Simulation summary

We ran r2SCAN+rVV10 on Ca2SrP2 [#164] and found that its per-axis rms displacement of Sr atoms from equilibrium at 298 K is 0.108 Å, its per-axis rms displacement of Ca atoms from equilibrium at 298 K is 0.104 Å and its per-axis rms displacement of P atoms from equilibrium at 298 K is 0.100 Å.
We ran DFT (r2SCAN) on CuNaPO4 [#19] and found that its Na-projected ⟨ωph⟩ is 174 cm^-1, its Cu-projected ⟨ωph⟩ is 202 cm^-1, its P-projected ⟨ωph⟩ is 629 cm^-1 and its O-projected ⟨ωph⟩ is 503 cm^-1.
We ran r2SCAN+DMFT at 600 K with a fixed double counting, paramagnetic on Ta4MnC5 [R-3m] (double counting: fixed, bands: r2scan, kelvin: 600) and found that its Eg (DMFT, paramagnetic) is 0.0 eV, its long-time local moment from DMFT is 1.38 μ_B and its DMFT local moment μ_loc (instantaneous) is 2.21 μ_B.
When TlTh2 [#140] is calculated with DFT (r2SCAN), the V/N is 31.2 Å^3/atom.
We ran DFT (r2SCAN) on Sc4MnNi [F-43m] and found that its V/N is 20.3 Å^3/atom.
We ran r2SCAN+rVV10 on NbTiTe4 [#10] and found that its calculated band gap with SOC is 0.00 eV.
When MgTiNb [Cmme] is calculated with DFT (r2SCAN), the E_f is 0.05 eV atom⁻¹.
We ran DFT (r2SCAN) on Zn5Zr2Sc [#139] and found that its Sc-3d N(EF) per eV per Sc atom is 0.68, its Zr-4d N(EF) per eV per Zr atom is 1.05 and its Zn-3d N(EF) per eV per Zn atom is 0.012.
When Ga10MgO16 [#160] is calculated with DFT (r2SCAN), the theoretical density is 5.78 g/cc, the energy above the lowest-energy combination of other phases is 28 meV per atom and the crystal binding energy relative to isolated atoms is 4.94 eV atom⁻¹.
When BaLiSb [#194] is calculated with HSE06 with spin–orbit coupling, the carrier concentration n = p in the undoped material at 600 K is 1.8e+15 cm⁻³ and the carrier concentration n = p in the undoped material at 900 K is 1.1e+17 cm⁻³.
We ran DFT (r2SCAN) on the GaPtLa (100) surface [#62] (terminated by La over Ga) and found that its surface formation energy is 1.14 J/m2.
When GeAs2S5 [#194] is calculated with r2SCAN+rVV10, the calculated bandgap energy is 0.00 eV.
We ran r2SCAN+rVV10 on MnBa2As2 [#72] and found that its B/G is 2.09, its speed of sound (longitudinal) is 3.66 km/s, its speed of sound (transverse waves) is 1.98 km/s, its average elastic wave velocity vm is 2.21 km/s, its characteristic Debye temperature Θ is 211 K and its minimum lattice thermal conductivity κ_min is 0.43 W/m-K.
When a 2D slab of Ga3In5Te2Se6 [#8] (N = 2 layers) is calculated with rVV10, the cleavage energy is 0.33 J/m2.
We ran hybrid DFT (HSE06) on PbSn2ZnS4 [Cm] and found that its isotropic aggregate VS is 1.680 km/s and its θD from the mean sound velocity is 188.3 K.
When N on O's site in wolframite-type ScNbO4 [P2/c] (site 4g at 0.28 0.39 0.06) is calculated with r2SCAN with HSE06 band edges (remark: further charges may be stable), the (3+/0) thermodynamic transition level above the valence band edge is 1.83 eV, the (3+/0) thermodynamic transition level below the conduction band edge is 3.29 eV, the (0/−) thermodynamic transition level above the valence band edge is 2.06 eV and the (0/−) thermodynamic transition level below the conduction band edge is 3.06 eV.
When Hg7ZnAsTe7 [Cm] (far pair) is calculated with hybrid DFT (HSE06), the calculated highest occupied to lowest unoccupied eigenvalue gap is 0.000 eV.
When SrZn2As2 [I4/mmm] is calculated with DFT (r2SCAN), the principal component of the electric field gradient at the strontium site is 0.52 ×10²¹ V/m², the strontium electric field gradient (EFG) asymmetry parameter is 0.00, the Sr NQCC (absolute value) is 3.84 MHz, the highest Sr NQR frequency is 0.640 MHz, the principal component of the electric field gradient at the zinc site is -0.40 ×10²¹ V/m² and the zinc electric field gradient (EFG) asymmetry parameter is 0.00.
When CdCa3Te4 [#215] is calculated with DD-r2SCANH with spin-orbit coupling, the DD-r²SCANH Eg(min. direct) − Eg(fundamental) is 0.00 eV.
When Al2Ga2N3P [#156] (biaxial ε∥ = +0.8%, (0001) plane) is calculated with DFT (PBEsol), the frequency of the lowest Γ-point optical mode (negative values denote imaginary frequencies) is 71.79 cm^-1.
When Li vacancy in LiTaF6 [R-3] is calculated with r2SCAN with HSE06 band edges, the ZPL position for electron capture by a center of charge 0 is 7.08 eV, the lattice relaxation energy for electron capture by the 0 charge state is 2.56 eV, the mean phonon energy of the q → q − 1 electron-capture transition with q = 0 is 57 meV, the HR factor S, lower limit (e⁻ capture, charge state 0) is 45.2, the classical ΔEb for nonradiative electron capture at charge 0 is 1.99 eV and the peak emission energy Eem for electron capture at charge 0 (if radiative) is 4.52 eV.
When CuRuSr2N [#123] is calculated with DFT (r2SCAN), the elastic constant C11 is 114 GPa, the elastic constant C12 is 20.4 GPa, the elastic constant C13 is 28.1 GPa, the elastic constant C33 is 340 GPa, the elastic constant C44 is 22.2 GPa and the elastic constant C66 is 22.5 GPa.
When Fe2Rh6Pd [C2/m] is calculated with hybrid DFT (HSE06), the calculated bandgap energy is 0.00 eV.
We ran DFT (r2SCAN) on Sr2GdRuO6 [C2/m] and found that its electron density-of-states effective mass is 1.8 m_0, its effective DOS Nc (T = 300 K) is 6e+19 cm⁻³, its ΔE to next CB (same spin) is 0.41 eV, its effective mass (holes) is 3.6 m_0, its density-of-states mass md* for holes is 5.6 m_0 and its effective DOS Nv (T = 300 K) is 3.3e+20 cm⁻³.
We ran DFT (r2SCAN) on a random substitutional alloy of Gd0.25La1.75O3 [#206] and found that its mean abs. μ_spin in Gd spheres is 6.87 μ_B.
When a substitutional Cl impurity at the O site (Cl(O)) in hafnium orthosilicate (HfSiO4) [#141] (growth conditions giving the lowest defect formation energy) is calculated with r2SCAN with HSE06 band edges, the defect formation enthalpy with the Fermi energy at midgap is 2.51 eV.
We ran DFT (r2SCAN) on Y2PdPt [P4/mmm] and found that its plasma frequency is 6.37 eV, its Fermi-surface rms average of vF is 7.78 ×10⁵ m/s, its interconnect figure of merit ρλ is 9.50 ×10⁻¹⁶ Ω m², its ωp,min is 6.32 eV, its maximum plasma frequency is 6.48 eV and its ρλ product along the best axis is 9.26 ×10⁻¹⁶ Ω m².
We ran DFT (r2SCAN) on AgCuMgSc [#216] and found that its absorptive part of the interband relative permittivity at 0.5 eV is 103, its absorptive part of the interband relative permittivity at 0.75 eV is 41, its absorptive part of the interband relative permittivity at 1 eV is 18, its absorptive part of the interband relative permittivity at 1.25 eV is 10, its absorptive part of the interband relative permittivity at 1.5 eV is 7.2 and its absorptive part of the interband relative permittivity at 2 eV is 6.7.
We ran DFT (r2SCAN) on Sn2Ni4YCa [#187] and found that its 5p-projected electron count per Sn site in the occupied bands is 3.3 and its occupied Sn 5p band center relative to the Fermi level is -3.22 eV.
When GaInCu2Se4 [#82] (uniaxial [110] strain of +1%) is calculated with SevenNet-0 (machine-learned potential) (remark: without LO-TO splitting), the ω_max(Γ) is 206 cm^-1.
We ran EAM (force field) on AgTi [#123] and found that its V/N is 17.7 Å^3/atom. Experiment gives it a volume of 17.17 Å³/atom (diffraction).
We ran r2SCAN shifted to the HSE06 gap on CrInLa3S7 [#1] and found that its refractive index (589 nm, 52° from c) is 2.55, its refractive index at 589 nm for light polarized at 16° to b is 2.57 and its index of refraction at 29° to the a-axis for a wavelength of 589 nm is 2.67.